First-principles data

[r2SCAN+U] V9O17 (P1): logarithmic derivative of the magnetic moment with respect to volume = 0.21, B = 199 GPa
[r²SCAN] Ca3Hg2 (P4/mbm): average volume per atom = 30.2 Å^3/atom
[rev-vdW-DF2] FeCl2F6 (R-3), lattice parameters set to OsCl2F6 values (remark: doubtful: the average over energy may be far from the value at the Fermi level itself, and can even change the other way): density of states N(E) averaged over approximately EF ± 0.2 eV = 0.624 states/eV per atom
[r2SCAN+rVV10] Ru2VO7 (P21/c): calculated VBM–CBM gap = 0.00 eV
[LDA] W2IrCo (P4/mmm): density of states N(E) averaged over approximately EF ± 0.4 eV = 0.634 states/eV per atom
[r2SCAN+rVV10] Tl2MnNp2Se6 (C2/m): hole eff. mass (b direction) = 1.1 m₀, hole effective mass at 6° from [101] = 1.5 m₀, hole effective mass at 15° from [10−1] = 7.5 m₀
[r²SCAN] Mg6NbO8 (Cmme): modulus of rigidity (G) = 90 GPa, Young's modulus = 229 GPa
[GGA-PBEsol] LaNiGa (P4/nmm): average volume per atom = 20.5 Å^3/atom; vs experiment: LaNiGa (P21/c): volume 20.64 Å³/atom (diffraction)
[r2SCAN+U] FeTi2(PO4)3 (R-3c): mh* (ab plane) = 12 m₀, hole effective mass along the c axis = 15 m₀
[r2SCAN+rVV10] MgTe (magnesium telluride) (P6422), (10-10) facet (remark: perhaps lowered by a distortion): surface formation energy = 0.43 J m-2
[r2SCAN+rVV10] PdCu2Sb2 (P21/m): formation enthalpy = -0.14 eV per atom
[r2SCAN+rVV10] KSe3 (C2): electron effective mass m* = 0.67 m₀
[r2SCAN+U] ScV5O14 (P4/n): calculated VBM–CBM gap = 0.75 eV
[HSE] Li4RhO4 (P-1): largest sphere-integrated Rh moment magnitude = 0.59 Bohr magnetons
[r²SCAN] MgIn2O4 (magnesium indium oxide) (Cm): electron effective mass m* = 0.26 m₀
[r2SCAN+rVV10] Au2SbTe2 (P-3m1), recoil-free γ-ray resonance absorption by antimony-121: Sb isomer shift relative to InSb = -2.40 mm/s, Mössbauer quadrupole coupling of antimony = -1.62 mm/s, Vzz(Sb) = 3.70 ×10²¹ V/m², EFG asymmetry parameter η at the Sb site = 0.00
[GGA-PBEsol] BaSn2S5 (Pccn): lattice parameter a = 6.654 angstrom, b-axis lattice constant = 10.646 angstrom, cell length c = 11.211 angstrom; vs experiment: a = 6.674, b = 10.607, c = 11.394 Å (293 K, diffraction, on the paper's own axes)
[r²SCAN] NiV2O6 (nickel metavanadate) (P21/c): modulus of rigidity (G) = 62 GPa, Young's modulus = 160 GPa
[Boltzmann equation in r2SCAN+U] CaNi(CO3)2 (R-3): relative contribution of phonon coherences to the lattice thermal conductivity at 300 K (BTE, r2SCAN+U) = 5.08 %, average phonon linewidth-to-frequency ratio at 300 K from the Boltzmann transport equation with r2SCAN+U = 1.72 %
[HSE06+BSE] β-Zn2V2O7 (C2/m), +1.8% shear strain between [010] and [100]: binding energy of the first direct exciton = 1.105 eV, E_opt (first bright exciton) = 2.928 eV, BSE refractive index at 589 nm = 2.231
[r2SCAN+rVV10 shifted to the HSE06 gap] C22H22N4 (P-1): threshold energy for direct absorption of 1 per micrometer = 4.35 eV, calculated onset–gap separation (E_onset − E_gap) = 0.09 eV, threshold energy for direct absorption of 10 per micrometer = 4.58 eV, optical absorption coefficient for vertical transitions at a wavelength of 589 nm = 0.00 per μm, theoretical maximum power conversion efficiency of a 0.5 μm thick solar cell from direct absorption = 0.0 %
[HSE] high-temperature barium germanate, Tm on the Ba site (Tm_Ba) (remark: 4f levels left out): (1-/1+) transition level above the valence band = 4.19 eV, (1-/1+) transition level below the conduction band = 1.30 eV
[r²SCAN] Sr2PtSnO6 (P21/c): hole eff. mass (b direction) = 1.8 m₀, hole eff. mass (8° from a) = 1.9 m₀, hole eff. mass (8° from ab-plane normal) = 2.2 m₀
[HSE] Ti2PoO6 (C2): formation enthalpy = -2.44 eV per atom
[r²SCAN] SrZrSi3O9 (P-6c2): electron density-of-states effective mass = 0.85 m₀, Nc at 300 K = 2e+19 cm⁻³, gap to the next-higher conduction band = 0.25 eV, valence-band hole effective mass = 3.2 m₀, hole density-of-states effective mass = 7.2 m₀, effective density of states for holes at T = 300 K = 4.8e+20 cm⁻³
[r²SCAN] Ba3RuN3 (Cmcm): density of electronic states at εF = 0.18 per eV per atom
[r2SCAN with hybrid band edges] a-Hf0.9Zr0.1O2 on top of Si (remark: a learned potential made the glass; this method failed its lab check): electron tunneling barrier = 1.395 eV, hole tunneling barrier = 3.613 eV
[GGA-PBEsol] NbMnPt2 (I4/mmm) (remark: not the ground state): lowest optical phonon frequency at Γ (imaginary shown as negative) = 113.0 cm⁻¹
[r²SCAN] TiAu5 (Cmmm), at 20 gigapascals: lowest optical phonon frequency at Γ (imaginary shown as negative) = 73.33 cm⁻¹
[PET-OMAD-S+D3(BJ) (machine-learned potential)] AgCN (silver cyanide) (P6mm) (remark: doubtful: it relaxed to a cell whose proportions differ from the given one's by over 8%): formation enthalpy = 0.60 eV per atom; vs experiment: AgCN (R3m): formation enthalpy 146 kJ/mol (298 K)
[r²SCAN] Ti2AgZn (P4/mmm): Vzz(Zn) = -4.66 ×10²¹ V/m², EFG asymmetry parameter η at the Zn site = 0.00, abs(CQ) for Zn = 13.8 MHz, highest ν_NQR(Zn) = 4.13 MHz
[r²SCAN] Ca3OSe2 (C2/c): formation enthalpy = -2.52 eV per atom